DFT results

formula	symmetry	system	functional	remark	result	observed
SnBaP	P4/nmm, no. 129	-	r2SCAN+rVV10	-	field gradient Vzz (Ba) 10.7 ×10²¹ V/m²; field gradient's asymmetry (Ba) 0.00; quadrupole coupling size (Ba) 61.2 MHz; highest NQR line (Ba) 30.6 MHz; field gradient Vzz (Sn) -24.6 ×10²¹ V/m²; field gradient's asymmetry (Sn) 0.00	-
amorphous Al54B26Si20 oxide	-	-	r2SCAN+rVV10	a learned potential made the glass	electronic dielectric constant 2.47; static dielectric constant 6.11	-
CoSi on a Si(111) substrate, with interfacial Zn	-	-	r2SCAN with HSE06 band edges	this method failed its lab check	electron barrier 0.49 eV; hole barrier 0.63 eV	-
Sc$_{2}$CoCaSbI$_{4}$	R3m, no. 160	v$_\text{I}^{×}$ center	r2SCAN+rVV10	-	change of the net moment by a vacancy 1 μB	-
HfS$_{2}$(0001)/tetragonal HfO$_{2}$(101)	-	-	r2SCAN+rVV10	-	work of separation 0.450 J/m²; shortest distance across 3.12 Å; interface dipole -0.711 eV	-
SnAg	R-3m, no. 166	-	PET-MAD-S 1.6 (machine-learned potential)	-	energy relative to the CsCl type structure -75.15 meV/atom	-
AgRhYCa	P4mm, no. 99	-	DFT-r2SCAN	-	interband ε2 (3 eV) 6.7; interband ε2 (5 eV) 7.3	-
SnCs$_{2}$P$_{2}$	Ibam, no. 72	-	DFT-PBEsol	-	volume 36.2 Å³/atom	-
BaLiBS$_{3}$	P2$_{1}$/c, no. 14	electron carriers	HSE06 with spin–orbit coupling	-	Seebeck coefficient at 300 K (doping 1e+18 per cm³) -457 μV/K; Seebeck coefficient at 300 K (doping 1e+19 per cm³) -263 μV/K; Seebeck coefficient at 300 K (doping 1e+20 per cm³) -99 μV/K; Seebeck coefficient at 300 K (doping 1e+21 per cm³) -31 μV/K	-
Heusler SnNi$_{2}$Lu	-	-	DFT (LDA)	-	volume 15.1 Å³/atom	volume = 15.97 Å³/atom (diffraction)
SbP$_{5}$	Cm, no. 8	at 300 K	r2SCAN+rVV10	-	lattice thermal conductivity within one 100 nm grain (a) 1.6 W/(m K); lattice thermal conductivity within one 100 nm grain (b) 13 W/(m K); lattice thermal conductivity within one 100 nm grain (c) 0.81 W/(m K)	-
InMg$_{2}$AgSe$_{4}$	Cm, no. 8	-	r2SCAN+rVV10	-	density 4.56 g/cm³; energy above competing phases 36 meV/atom; cohesive energy 3.48 eV/atom	-
Cu0.5Ag0.5AlSe2	I-42d	random alloy	DFT-r2SCAN	-	mixing energy 9.0 meV/atom; interaction parameter 0.144 eV per shared site; density 4.87 g/cm³; volume above Vegard's law -0.2 %	-
C$_{15}$H$_{15}$N$_{5}$O$_{3}$Zn	P-1, no. 2	-	r2SCAN+rVV10 shifted to the HSE06 gap	-	refractive index at 589 nm (at 38° from a) 1.59; refractive index at 589 nm (at 33° from c) 1.81; refractive index at 589 nm (at 46° from b) 1.99	-
Mg$_{2}$CaSb$_{2}$	P-3m1, no. 164	electron carriers	r2SCAN with spin–orbit coupling	The undoped crystal's own electrons and holes change the coefficient by 10 μV/K or more up to 10¹⁸ per cm³ at 900 K, and the second set's often at heavier doping and lower temperature too. Those values hang on the gap, and on giving electrons and holes the same relaxation time. r2SCAN usually makes a gap too narrow. HSE06 gives these bands a gap of 1.14 eV	Seebeck coefficient at 300 K (doping 1e+18 per cm³) -508 μV/K; Seebeck coefficient at 300 K (doping 1e+19 per cm³) -312 μV/K; Seebeck coefficient at 300 K (doping 1e+20 per cm³) -137 μV/K; Seebeck coefficient at 300 K (doping 1e+21 per cm³) -37 μV/K	-
Sr$_{2}$SI$_{2}$	R-3m, no. 166	-	r2SCAN+rVV10 shifted to the HSE06 gap	-	refractive index at long wavelengths 1.97; electronic permittivity 3.88; refractive index at 589 nm 2.03; birefringence at long wavelengths 0.005; birefringence at 589 nm 0.006; Abbe number 22	-
Ni$_{6}$Sc$_{2}$C	Fm-3m, no. 225	-	DFT-r2SCAN	-	states at the Fermi level 0.72 per eV per atom	-
non-crystalline GeO (atomic ratio Ge:O = 33.3:66.7)	-	N$_\text{O}$ center, mean over sites, Fermi level at the valence band's top, against N2 molecules and O2 molecules	DFT-HSE06	this method failed its lab check; a learned potential made the glass	formation energy (charge +1) 3.11 eV; formation energy (charge 0) 4.64 eV; formation energy (charge -1) 7.80 eV	-
Mn$_{31}$LiSi$_{8}$B$_{12}$ (001) surface	Pm, no. 6	-	DFT-r2SCAN	on the LiMn3 side of (001), next to Li and Mn	energy of N2's fragments side by side in r2SCAN -2.03 eV	-
RuBe$_{6}$O$_{8}$	P-42m, no. 111	-	DFT-HSE06	-	calculated least direct gap 2.59 eV	-
N2SeS2O2	C2/c	at 0.5 GPa	DD-RSH-CAM	-	calculated smallest direct gap 3.291 eV	-
Cu$_{6}$ScSi$_{2}$	P4/mmm, no. 123	-	DFT-r2SCAN	-	permittivity at 633 nm (ε1) -7.1; permittivity at 633 nm (ε2) 11	-
spinel CdHo$_{2}$S$_{4}$	-	at 600 K	r2SCAN+rVV10	-	lattice thermal conductivity 2.7 W/(m K); isotopically pure lattice thermal conductivity 2.7 W/(m K); lattice thermal conductivity in 100 nm grains 1.5 W/(m K); lattice thermal diffusivity 1.6 mm²/s; isochoric heat capacity 1.64 MJ/(m³ K); heat capacity weighted anharmonic linewidth percent of frequency 3.8	-
Mo$_{3}$LiO$_{8}$	C2/m, no. 12	-	r2SCAN+U	-	energy above hull 30 meV/atom; density 4.26 g/cm³	-
TiW(111) [bcc (111)]/In$_{6}$S$_{7}$(001) stack	-	-	r2SCAN+rVV10 with HSE06 band edges	this method failed a lab check: a barrier's change between two metals on one substrate	electron barrier 0.0112 eV; hole barrier 0.694 eV	-
4H-SiC	P6$_{3}$mc, no. 186	O$_\text{C}$–S$_\text{C}$	DFT-HSE06	shallow levels aren't counted	lowest stable charge 0 e	-
HfMo2Si2C5	R3m	-	DFT-r2SCAN	-	volume 12.4 Å³/atom	-
AlTaCo$_{2}$	Fm-3m, no. 225	-	DFT-r2SCAN	-	interband ε2 (0.5 eV) 12; interband ε2 (0.75 eV) 15; interband ε2 (1 eV) 13; interband ε2 (1.25 eV) 12; interband ε2 (1.5 eV) 11	-
CrCdF$_{5}$	C2/c, no. 15	-	r2SCAN+U	-	formation energy -2.79 eV/atom	-
Mn$_{2}$K$_{3}$H$_{2}$Cl$_{5}$	Immm, no. 71	-	r2SCANh	-	formation energy -1.54 eV/atom	-
FrSeF$_{6}$	R-3m, no. 166	-	r2SCAN shifted to the HSE06 gap	-	refractive index at long wavelengths 1.56; electronic permittivity 2.45; refractive index at 589 nm 1.43; birefringence at long wavelengths 0.020; birefringence at 589 nm 0.122; onset of direct absorption at 1 per μm 1.91 eV	-
WCa$_{2}$O$_{5}$	P2$_{1}$/c, no. 14	holes in the valence band	r2SCAN with spin–orbit coupling	The holes are so heavy that they may hop rather than move in bands, which the calculation assumes	highest power factor over relaxation time (300 K) 8.2 ×10¹⁰ W/(m K² s); highest power factor over relaxation time (600 K) 9.5 ×10¹⁰ W/(m K² s); highest power factor over relaxation time (900 K) 11 ×10¹⁰ W/(m K² s)	-